Calculated properties

- O₂Te in P4₂/ncm, tetragonal: HSE06 theoretical direct gap E_g^dir 4.13 eV; vs lab value: O2Te (alpha-O2Te (paratellurite), P41212): smallest direct gap 3.79 eV (powder, diffuse reflectance spectroscopy)
- Ba2CuSbF2 in P63/mmc: HSE06 theoretical direct gap E_g^dir 1.08 eV
- Mg₃STe₂ in I4̄m2, tetragonal: PBEsol wavenumber of the lowest-lying optical phonon at the Brillouin zone centre (negative if imaginary) 45.42 cm-1, average electronic part of the relative permittivity 5.294, isotropic average of the lattice thermal conductivity tensor at 300 K 5.870 W/(m K), κ_lat ⊥ c at 300 K 6.940 W/(m K), orientation-averaged phonon thermal conductivity at 300 K for isotopically pure material 6.049 W/(m K), static refractive index n(0) averaged over directions 2.301
- AlPt₂Ti in P4mm, tetragonal: r2SCAN (remark: without LO-TO splitting) highest phonon wavenumber at q = 0 (without LO–TO splitting) 311 cm-1
- annealed Ga-doped Ge (Ga content 10^20.29 cm⁻³, growth temperature 850 °C, hydrogen pressure during growth 10^−1.5 bar, annealing temperature 650 °C): HSE (25% exact exchange in Si, 33% in Ge) defect energies with mass action log10 hole carrier concentration (cm-3) 20.29, log₁₀ of the solubility C_sol in cm⁻³ 20.68
- D022 Ga₃Ta, on the lattice of TaAl3: PET-OMat-S (machine-learned potential) Hill shear modulus 78.24 GPa, Young's modulus (Voigt–Reuss–Hill average) 194.6 GPa, c11 205.5 GPa, c12 84.96 GPa, c13 73.62 GPa, c33 267.9 GPa
- NaCrO2 in I-4, element: Cr: PBEsol+U+V average U value from linear response theory 6.69 eV, linear-response inter-site V averaged over the ligands 1.30 eV, fraction of d character at the top of the valence band in PBEsol+U+V 36 %
- gamma-CuI: r2SCAN+rVV10 crystal density 5.91 g/cm^3, crystal binding energy relative to isolated atoms 2.96 eV/atom; vs lab value: density 5.68 g/cm³ (marshite, measured specific gravity), cohesive energy 2.65 eV per atom